First-principles data

r²SCAN predicts that tetragonal TiAl2Si (space group I4/mmm) has a net spin moment of 0.0 Bohr magnetons per atom.

PBE predicts that hexagonal CsScSn2S6 (space group P63/mcm) has a net spin moment of 0.0 Bohr magnetons per atom.

PBE0@PBE gives trigonal SrGaGeH (space group P3m1) a calculated E_gap of 1.6 eV.

PBEsol predicts that B2 RuSi (+1.5% uniaxial strain along [110], other dimensions held) has a mean nearest-neighbour distance of 2.520 Å, a shortest bond length from Si to its first coordination sphere of 2.520 Å and a maximum first-shell Si–neighbour separation r_max of 2.545 Å.

PBEsol+D3(BJ) predicts that rock-salt RbCl has an average volume per atom of 33 A^3/atom. In experiments on it, the volume is 35.60 Å³/atom (diffraction).

r2SCAN+rVV10 gives orthorhombic IrTe2I (space group Pca21) a crystallographic density D_x of 8.67 g/cm3, a ΔE vs. competing phases of -67 meV per atom and an E_coh of 3.86 eV/atom.

PBE gives orthorhombic Ta2CN2 (space group Cmcm) an average volume per atom of 11 A^3/atom.

r²SCAN gives Li2PdAu (space group P4/mmm) a crystallographic density D_x of 9.33 g/cm3, a ΔE vs. competing phases of -11 meV per atom, an E_coh of 3.16 eV/atom and a total DOS at the Fermi energy of 0.25 per eV per atom.

r²SCAN gives SrPt2ZnIn2 (space group P6/mmm) (no spin) a crystallographic density D_x of 10.19 g/cm3, an E_coh of 3.92 eV/atom and a total DOS at the Fermi energy of 0.30 per eV per atom.

a Pourbaix diagram (r2SCAN+U, with tabulated energies of ions and oxides) predicts that rhombohedral Zn2Mn3O8 (space group R-3m) has a max. dissolved or volatilized atom fraction (O and H not counted, pH 14, E = 0.6 to 1.5 V) of 100 %, a volume of O-bearing solid corrosion products normalised to the parent volume where the parent is least stable in the 0.6 to 1.5 V window at pH 14 of 0.0 and a maximum Pourbaix decomposition energy at pH 14 from 0.6 to 1.5 V of 0.23 eV/atom.

PBE gives orthorhombic BaSrTi2O6 (space group Amm2) (+4.5% biaxial strain in the (001) plane) a ΔE vs. the undeformed cell of 44.61 meV per atom and a half-trace of the in-plane stress tensor (compression negative) of 11.38 GPa.

r²SCAN gives ZrH3 (space group Pm-3n) a total DOS at the Fermi energy of 0.212 per eV per atom.

r²SCAN gives CsPd2As2 (space group I4/mmm) a crystallographic density D_x of 6.32 g/cm3, an E_coh of 3.43 eV/atom and a total DOS at the Fermi energy of 0.46 per eV per atom.

r²SCAN gives AlAs (-3.6% uniaxial strain along [110], other dimensions held) a directional harmonic mean hole mass ⟨1/m_h*⟩⁻¹ of 0.282 m0, a ΔE vs. the undeformed cell of 14.36 meV per atom and a uniaxial stress (tension positive) of -5.676 GPa.

r²SCAN gives tetragonal SrPdPtH3 (space group I4mm) a calculated E_gap of 0.0 eV.

the Bethe-Salpeter equation (on r2SCAN's bands, from G0W0's gap) gives orthorhombic Rb2SbF5 (space group Cmcm) (gap: G0W0) a calculated E_opt (lowest bright exciton, QP gap from G0W0) of 6.44 eV.